Calculated properties

CrCoKSe3 (P2_1/m, no. 11); HSE06 hybrid DFT; computed band gap: 1.63 eV
PdTcF6 (R-3); HSE06 hybrid DFT; computed band gap: 3.38 eV
alpha-GeTe (R3m, no. 160), sheared by +0.75% between the [0001] and [1-100] axes; DFT-LDA; computed band gap: 0.46 eV [measured: unstrained GeTe (R3m): optical gap = 0.5 eV]
BrCl3F4 (P-1, no. 2); HSE06 hybrid DFT; computed band gap: 0.00 eV
PtFeMnTi (F-43m, no. 216), (001)-plane biaxial strain: +1.5%; r2SCAN meta-GGA (remark: doubtful); computed band gap: 0.00 eV
NaGaHfCl6 (P-31c); r2SCAN+rVV10; computed band gap: 2.92 eV
L12 Rh3Zr (Pm-3m, no. 221), (111)-plane biaxial strain: +2.4%; HSE06 hybrid DFT; computed band gap: 0.00 eV
ReSeTe (P3m1, no. 156); HSE06 hybrid DFT; computed band gap: 0.00 eV
VZn2N3 (Cmc2_1, no. 36), in the Zn2TaN3 lattice; HSE06 hybrid DFT; computed band gap: 2.33 eV [measured: VZn2N3 (alloy, P63mc): band gap = 2.15 eV (film, optical transmittance edge)]
InCu2Te2S (Cc, no. 9); HSE06 hybrid DFT; computed band gap: 0.00 eV
ZrHf2N2 (R3m, no. 160), at a pressure of 10 GPa; DFT (PBEsol); computed band gap: 0.00 eV
Ba3Bi2RuO9 (P-1); HSE06 hybrid DFT; computed band gap: 1.27 eV
SnCaSb2O8 (C2/m, no. 12), in the SrSnSb2O8 lattice; GW (G₀W₀@r2SCAN); computed band gap: 3.50 eV
CsNa3Li12Ge4O16 (I4/m); r2SCAN meta-GGA; computed band gap: 4.72 eV
NbTaLi2O6 (R3, no. 146); HSE06 hybrid DFT; computed band gap: 5.11 eV
C10H5F5Fe (P2_1/m, no. 11), at a pressure of 3 GPa; HSE06+D3; computed band gap: 4.91 eV